Calculated properties

BaTi2P2 [I4/mmm, No. 139] | DFT (PBEsol) (remark: without LO-TO splitting) | highest zone-center phonon frequency 379 cm-1
C40 WSi2, +2% equibiaxial strain in (10-10) | AM05 (remark: without LO-TO splitting) | highest zone-center phonon frequency 420 cm-1; vs experiment: WSi2 (I4/mmm): highest zone-centre phonon = 450 cm⁻¹ (film, Raman scattering)